PBE predicts that SrSO$_{4}$ (I4$_{1}$/a) has a theoretical density of 3.83 g cm⁻³, an energy above the convex hull of competing phases of 52 meV atom⁻¹ and a cohesive energy of 5.03 eV per atom. When SrSO4 (α, rhombic, Pnma) is measured, the density is 3.96 g/cm³ (293 K).

HSE06+D3 predicts that Bi$_{2}$ZnTiO$_{6}$ (P4mm) has a calculated smallest direct gap of 3.44 eV, a theoretical density of 8.02 g cm⁻³ and an energy above the convex hull of competing phases of 67 meV atom⁻¹.

r2SCAN predicts that zuktamrurite (FeP$_{2}$) has a calculated smallest direct gap of 0.90 eV.

PBEsol gives YInN$_{2}$ (P$\bar{4}$m2) a directional harmonic mean hole mass ⟨1/m$_{h}$*⟩⁻¹ of 0.992 m₀, a G$_{H}$ of 33.24 GPa, an aggregate Young's modulus Y (VRH) of 91.47 GPa, an elastic tensor component C$_{11}$ of 198.3 GPa and an elastic tensor component C$_{12}$ of 70.20 GPa.

PET-OMAD, harmonic (on a structure that the potential relaxed and DFT didn't) gives Ti$_{2}$MoH$_{2}$ (I4/mmm) (element: Mo) a lowest zone-center optical phonon frequency (MLIP, imaginary shown as negative) of 175 cm^-1, a maximum phonon frequency at Γ from a machine-learned interatomic potential (no NAC) of 1288 cm^-1, a lowest phonon frequency at cell-doubling wavevectors from a machine-learning potential (negative if imaginary) of 105 cm^-1, a MLIP minimum phonon frequency ω$_{min}$ (negative if imaginary, otherwise 0) of 0 cm^-1, a highest phonon frequency from a machine-learned interatomic potential of 1301 cm^-1 and a ⟨ω$_{ph}$⟩ (ML potential) of 605 cm^-1.

PBEsol predicts that fluorite-type PtAl$_{2}$ (Fm$\bar{3}$m) (+4.5% biaxial strain parallel to (110)) (remark: without LO-TO splitting) has an ω$_{max}$(Γ) of 298 cm^-1.

LDA predicts that argutite (GeO$_{2}$) (+1.5% biaxial strain parallel to (100)) has a strain energy of 4.456 meV atom⁻¹ and a ⟨σ$_{∥}$⟩ (tension positive) of 5.213 GPa.

r2SCAN predicts that hexagonal close-packed K (remark: doubtful) has a λ$_{ep}$ of 0.097. Experiment gives K (Im-3m) an electron–phonon coupling constant of 0.11 (point-contact (transport-like) lambda, free-electron model, point-contact spectroscopy).

PET-OMAD-S (machine-learned potential) predicts that Cu2O (Pn-3m) (+0.5% biaxial strain in the (001) plane) has a cell volume per atom of 12.6 A^3/atom. Measurements on unstrained Cu2O (Pn-3m) find a volume of 12.96 Å³/atom (diffraction).

r2SCAN gives AlSb$_{3}$O$_{3}$F$_{6}$ (R$\bar{3}$) a theoretical density of 4.77 g cm⁻³, an energy above the convex hull of competing phases of 75 meV atom⁻¹ and a cohesive energy of 4.36 eV per atom.

LDA gives AlCu (P4/nmm) a cell volume per atom of 12.7 A^3/atom. Experimentally, AlCu (C2/m) has a volume of 14.03 Å³/atom (diffraction).

r2SCAN+rVV10 predicts that NbS2 (P-3m1) (+2% biaxial strain in the (0001) plane) has a calculated energy band gap of 0.00 eV. In experiments on unstrained NbS2 (phase not stated), the band gap is 0 eV (a metal, no gap).